Computed values

With DFT-r2SCAN, we obtain for ZrOTe (P4/nmm) a mass per unit volume of 6.28 g/cc, a formation energy with respect to competing phases of 34 meV/atom and an E_coh per atom of 5.97 eV/atom.
With DFT-r2SCAN, we obtain for rhombohedral Ca7 Cl12 S1 (#148) a computed min. direct gap of 5.21 eV.
Calculations on triclinic B1 Nb2 O14 P3 (#1) (pH: 7) with a Pourbaix diagram (r2SCAN, with tabulated energies of ions and oxides) yield a thermodynamic driving force for aqueous decomposition at pH 7 and a potential of 1.23 V of 0.18 eV/atom and a proportion of atoms other than O and H forming aqueous or gaseous species at 1.23 V and pH 7 of 67 %.
Calculations on NiAs-type MnO with r2SCAN+U yield a ΔEf of -1.87 eV/atom. As measured, MnO (Fm-3m) has a formation enthalpy of -385.2 kJ/mol (powder, tabulated thermochemical value).
Calculations on HgF2 (Fm-3m) with r2SCAN+rVV10 yield a V/N of 14.1 A^3/atom. Measurements on HgF2 (Fm-3m) find a volume of 14.17 Å³/atom (diffraction).
Calculations on cubic perovskite BaNbO3 (Pm-3m) with DFT-HSE06 yield a mass per unit volume of 6.80 g/cc.
Calculations on MoBO4 (I41/amd) with r2SCAN+U yield a maximum local moment m_max of 0.58 Bohr magnetons, a magnetic polarization J of 0.00 T and a ferromagnetic stabilization energy relative to the lowest competing magnetic order of -44 meV per magnetic atom.
With r2SCAN+rVV10, we obtain for K-dawsonite (KAl(CO₃)(OH)₂) a mass per unit volume of 2.58 g/cc, a formation energy with respect to competing phases of -13 meV/atom and an E_coh per atom of 5.16 eV/atom.
With DFT-PBEsol, we obtain for rhombohedral Al2 In1 N5 Sc2 (#166) (remark: without LO-TO splitting) a top zone-centre optical mode of 711 cm-1.
Calculations on a sheet of monoclinic S4 Sn1 Zr1 (#10) (2 monolayers) with PET-MAD-S 1.6+D3(BJ) (machine-learned potential) yield an energy of cleavage of 0.34 J/m^2.
With DFT-HSE06, we obtain for orthorhombic F7 K1 Sc2 (#65) a computed electronic band gap of 8.35 eV.
Calculations on WReSe2Te2 (P-6m2) with r2SCAN+D3(BJ) yield a V/N of 22.5 A^3/atom.
Calculations on a sheet of hexagonal Br1 Mo1 P1 (#186) (1-layer) with r2SCAN+D3(BJ)-ATM yield an energy of cleavage of 0.68 J/m^2.
Calculations on orthorhombic C2 Lu1 Ni1 (#38) (lattice fixed to that of LaNiC₂) with DFT-PBE yield a computed electronic band gap of 0.00 eV.
Calculations on orthorhombic Al1 As2 Mn1 Na1 (#25) with DFT-r2SCAN yield a magnetic moment of 0.00 μB/atom.
With r2SCAN+U, we obtain for orthorhombic Mn1 Na1 O4 V1 (#63) a mass per unit volume of 3.68 g/cc.
With PET-OMAD-S (machine-learned potential), we obtain for rhombohedral B6 Mo1 V2 (#166) a bulk modulus K of 262 GPa.
With r2SCAN linear response, we obtain for orthorhombic Cs1 F7 Fe2 (#26) (transition: Néel) a linear-response Curie–Weiss temperature ΘCW of -537 K, a spin-wave bandwidth (linear response) of 62 meV and a spin-wave speed c from linear-response exchange parameters of 23.4 km/s.
With DFT-PBEsol, we obtain for wurtzite ZnO (#186) (under biaxial strain of -2.4% in the (0001) plane, other dimensions fixed) a strain-induced change in total energy of 16.89 meV/atom and a mean biaxial stress (tension positive) of -8.574 GPa.
With SevenNet-l3i5 (machine-learned potential), we obtain for rhombohedral Mg1 Se2 Zn1 (#166) ((0001)-plane biaxial strain: -1%) a V/N of 20.0 A^3/atom.
With r2SCAN+rVV10, we obtain for monoclinic Ag1 Br6 Co1 K2 (#14) a V/N of 27.6 A^3/atom.
With r2SCAN+U, we obtain for CsScCl3 (P63/mmc) a V/N of 29.0 A^3/atom. Measurements on it find a volume of 28.28 Å³/atom (diffraction).
With DFT-r2SCAN, we obtain for tetragonal Ba1 P2 Pd1 Zn1 (#119) a mass per unit volume of 5.95 g/cc, an E_coh per atom of 3.64 eV/atom and a density of states at the Fermi energy of 0.519 per eV per atom.
Calculations on rhombohedral Mg1 O2 Zn1 (#166) (uniaxial strain ∥ [11̄00]: +0.8%) with PBEsol on HSE06 bands+SOC yield an orientation-averaged electron mobility at room temperature of 231.8 cm²/(V s), an electron mobility μe in the loading direction at room temperature of 217.7 cm²/(V s) and a μn (⊥ stress, avg., 300 K) of 238.8 cm²/(V s).